Simulation summary

triclinic Zn6VO4(PO4)3 in P1, triclinic, p-type conduction by HSE06 + spin-orbit coupling (remark: The holes are so heavy that they may hop rather than move in bands, which the calculation assumes) => Seebeck coefficient at 300 K (doping 1e+18 per cm³) 714 μV/K, Seebeck coefficient at 300 K (doping 1e+19 per cm³) 516 μV/K, Seebeck coefficient at 300 K (doping 1e+20 per cm³) 319 μV/K, Seebeck coefficient at 300 K (doping 1e+21 per cm³) 133 μV/K
La4Bi2N2Se in C2/m by r²SCAN+rVV10 => elastic constant (C11) 60.1 GPa, elastic constant (C12) 27.0 GPa, elastic constant (C13) 16.0 GPa, elastic constant (C22) 79.5 GPa, elastic constant (C23) 50.3 GPa, elastic constant (C33) 77.1 GPa
tetragonal SrCaZn in P4/mmm, tetragonal by r2SCAN => absorption of a small sphere in water (400 to 700 nm) 53 μm²/μm³, absorption of a small sphere in water (700 to 1350 nm) 6.7 μm²/μm³
BiCuSnSe3 in P21/m by r²SCAN+rVV10 => energy above hull 68 meV/atom, cohesive energy 3.36 eV/atom, density 6.90 g/cm³, formation energy with spin-orbit coupling -0.275 eV/atom
Mo3C2 in R-3c by r2SCAN => electrons per atom (filled shells, Mo 4d) 5.0, band centre from the Fermi level (filled shells, Mo 4d) -3.63 eV, electrons per atom (filled shells, C 2p) 3.2, band centre from the Fermi level (filled shells, C 2p) -5.23 eV
alpha-BaZn2As2, C_As defect, Wyckoff 4c, x = 0.35, y = 0.25, z = 0.04 by r²SCAN with HSE06 band edges => transition level above valence band (0/-1) 0.01 eV, transition level below conduction band (0/-1) 0.77 eV
Ca2Cu2Zn in C2/c by r2SCAN => states at the Fermi level 0.46 per eV per atom
MgSnZn2Te4 in C2/m, on the lattice of CdSnZn2Te4 by r²SCAN+SOC => density of states within about 0.2 eV of the Fermi level 0.135 states/eV per atom
La2ScGaO6 in P21/c by r2SCAN => elastic constant (C44) 101 GPa, elastic constant (C55) 93.6 GPa, elastic constant (C66) 78.6 GPa, elastic constant (C15) 0.9 GPa, elastic constant (C25) 5.2 GPa, elastic constant (C35) -9.9 GPa
monoclinic Ba6ZnRu2O12 in C2/m, monoclinic by r2SCAN => distance to the next valence band of its spin 0.01 eV
tetragonal CaCuOSe in P4/nmm, tetragonal by PBEsol+DMFT => largest lasting moment of a d shell in the paramagnet 0.005 μB, largest instantaneous moment of a d shell 0.170 μB, mass enhancement of the quasiparticles 1.000
60Ta2O5·24La2O3·16Al2O3 glass by r²SCAN with HSE06's shift (remark: a learned potential made the glass) => calculated Tauc gap 4.873 eV, refractive index at 633 nm 2.055
monoclinic Ga5N2P2Sb in Cm, monoclinic, neutral Ga_N defect (1-fold site), 30-atom simulation cell, with respect to the elemental phases by LDA (remark: doubtful: it includes the strain energy of another functional's geometry) => defect formation energy 0.43 eV
trigonal Ho2O2S in P-3m1, trigonal by r2SCAN => highest polar longitudinal frequency 563 cm-1
trigonal Ba4Cr2US9 in P321, trigonal by r²SCAN+rVV10 => sizes of spin moments (with spin-orbit coupling, Cr) 2.64 μB, sizes of spin moments (with spin-orbit coupling, U) 1.72 μB
fcc Pb by r²SCAN+rVV10 => bulk modulus 48 GPa; vs measured: bulk modulus = 46 GPa (fcc)
cubic Ra2ScBiO6 in Fm-3m, cubic by PBEsol => static permittivity 27.1
tetragonal Ca4P2Te in I-42d, tetragonal, at T = 600 K by r²SCAN+rVV10 => frequency below which heat is carried (50%) 51 cm-1, frequency below which heat is carried (90%) 188 cm-1
cubic Ti6AuSn in Pm-3, cubic by r2SCAN => shear modulus 75.4 GPa, Young's modulus 189 GPa, Poisson ratio 0.26, density 7.31 g/cm³, hydrostatic bulk modulus 129 GPa, universal anisotropy index 0.07
Hf2Ta2O9–GaN interface by r²SCAN with hybrid band edges (remark: a learned potential made the glass) => hole barrier 1.339 eV
Heusler VNi2Sn by r2SCAN => volume 13.6 Å³/atom; vs measured: volume = 13.74 Å³/atom (diffraction)
trigonal Mn2RuC6N6 in P-31m, trigonal by MACE-MPA-0 (machine-learned potential) (remark: not the ground state) => energy of formation 0.06 eV/atom
hexagonal ZrNi2Al3 in P6/mmm, hexagonal by r2SCAN => states at the Fermi level per eV per atom of its element (Zr 4d) 0.64, states at the Fermi level per eV per atom of its element (Ni 3d) 0.42, states at the Fermi level per eV per atom of its element (Al 3p) 0.22
CaHf(PO4)2 in C2/m by r2SCAN => electron Frohlich coupling 6.24, hole Frohlich coupling 12.9, mean longitudinal polar phonon 48 meV
orthorhombic CaGa2S4 in Fddd, orthorhombic, Li_Ca defect, site 8b, x/a = 0.12, y/b = 0.12, z/c = 0.62 by r²SCAN with HSE06 band edges (remark: further charges may be stable) => emission width at 300 K (electron capture at charge 0) 0.40 eV
cubic HfTiCoRh in F-43m, cubic by r²SCAN + spin-orbit coupling => orbital moments (spins along a, Hf) 0.003 μB, orbital moments (spins along a, Ti) 0.019 μB, orbital moments (spins along a, Co) 0.053 μB, orbital moments (spins along a, Rh) 0.018 μB
fluorite-type PtSn2 by optB86b-vdW => calculated band gap 0.00 eV
GaN/Al0.375Ga0.625N on GaN(10−10) by HSE06 + spin-orbit coupling (remark: this method failed a lab check: barrier for holes) => hole barrier from the first layer into the second 0.232 eV
cubic Mg3HgTe4 in P-43m, cubic, Ni_Mg defect by r²SCAN+rVV10 with HSE06 band edges => zero phonon line (hole capture at charge -1) 1.55 eV, relaxation energy (hole capture at charge -1) 0.22 eV, mean phonon energy (hole capture at charge -1) 18 meV, lower bound on the Huang Rhys factor (hole capture at charge -1) 12.3, classical barrier to nonradiative capture (hole capture at charge -1) 2.02 eV, emission peak if radiative (hole capture at charge -1) 1.33 eV
tetragonal La4Cu3Zn in P4/mmm, tetragonal, at p = 8 GPa by PET-OMat-S (machine-learned potential) (remark: without LO-TO splitting) => top optical phonon 146 cm-1
Pr2NiO4 in P42/ncm by r²SCAN+U => shear modulus 50.2 GPa, Young's modulus 135 GPa, Poisson ratio 0.34, density 7.17 g/cm³, hydrostatic bulk modulus 139 GPa, universal anisotropy index 5.3
cubic quadruple perovskite NdMn7O12 by r2SCAN => bulk modulus 211 GPa